Formula & Space group & System & Functional & Mean atomic volume [A^3/atom] & experiment \\
\hline
Ga1 V5 & #65 & - & r²SCAN & 14 & - \\
C7F5N & Pc & - & r2SCAN+D3(BJ) & 13 & C7F5N (Cmce): volume 12.83 Å³/atom (diffraction) \\
Al5 Pt1 Ru4 & #123 & - & r2SCAN+rVV10 & 13 & - \\
Ag1 Au1 Zr1 & #44 & - & r²SCAN & 19 & - \\
Al1 Be1 Cu1 Hg1 Te4 & #82 & - & r2SCAN+rVV10 & 27 & - \\
HfTi4MoN6 & C2/m & - & PET-OMat-S (machine-learned potential) & 10 & - \\
Be1 Cd2 Se3 & #156 & - & r²SCAN & 25 & - \\
Ba3LaAu4 & Pm & - & r²SCAN & 32 & - \\
ordered Cd$_{0.4}$Hg$_{0.2}$Zn$_{0.4}$Te & #160 & R3m ordering, 40% unlike pairs & r²SCAN & 33 & - \\
Cu1 In3 & #221 & - & DFT-LDA & 20 & - \\
tetragonal perovskite BaTiO$_{3}$ & - & - & HSE & 13 & volume 12.81 Å³/atom (298 K, diffraction) \\
As1 In4 N1 P1 Sb1 & #8 & under uniaxial strain of +0.75% in the [010] direction & optB88-vdW & 27 & - \\
Ba1 Os2 P2 & #139 & - & r²SCAN & 20 & - \\
Sn5S3Se2 & C2/m & - & r2SCAN+rVV10 & 25 & - \\
Cu2ZnSiS4 & Pmn21 & - & BLYP & 20 & volume 18.26 Å³/atom (296 K, diffraction) \\
C1 N4 Si2 & #9 & - & r2SCAN+rVV10 & 13 & - \\
Au1 Cs3 Pb4 & #59 & - & HSEsol & 44 & - \\
Fe2BP3O12 & P63/m & - & PBE+U & 12 & volume 11.52 Å³/atom (293 K, diffraction) \\
As8 O32 Sn1 Sr3 Zr4 & #5 & non-spin-polarized & r2SCANh & 15 & - \\
Se3 W1 & #204 & - & r²SCAN & 22 & - \\
Bi3 Tb4 & #220 & - & r2SCAN+rVV10 & 29 & - \\
Ca2Zr7O16 & C2/m & - & r²SCAN & 13 & - \\
C$_{10}$H$_{9}$NO$_{3}$S & #2 & - & r2SCAN+rVV10 & 10 & volume 10.81 Å³/atom (296 K, diffraction) \\
Cr1 Hf1 Ta1 & #74 & - & r²SCAN & 18 & - \\
In3 Nb1 Zr4 & #140 & - & r²SCAN & 22 & - \\
Co1 Si1 V1 & #62 & - & r²SCAN & 12 & volume 12.23 Å³/atom (293 K, diffraction) \\
ordered LiIn$_{1.75}$Al$_{0.25}$GeSb & #160 & - & r2SCAN+rVV10 & 26 & - \\
Hf5 N6 Sc1 & #12 & external pressure of 4 GPa & PET-OMat-S (machine-learned potential) & 11 & - \\
Au1 N4 Ti5 & #166 & - & r²SCAN & 11 & - \\
Br4 Cl1 Ta1 & #2 & - & r²SCAN & 33 & - \\
N1 Sc2 & #164 & - & HSE & 16 & - \\
In2 K1 & #74 & - & r²SCAN & 32 & - \\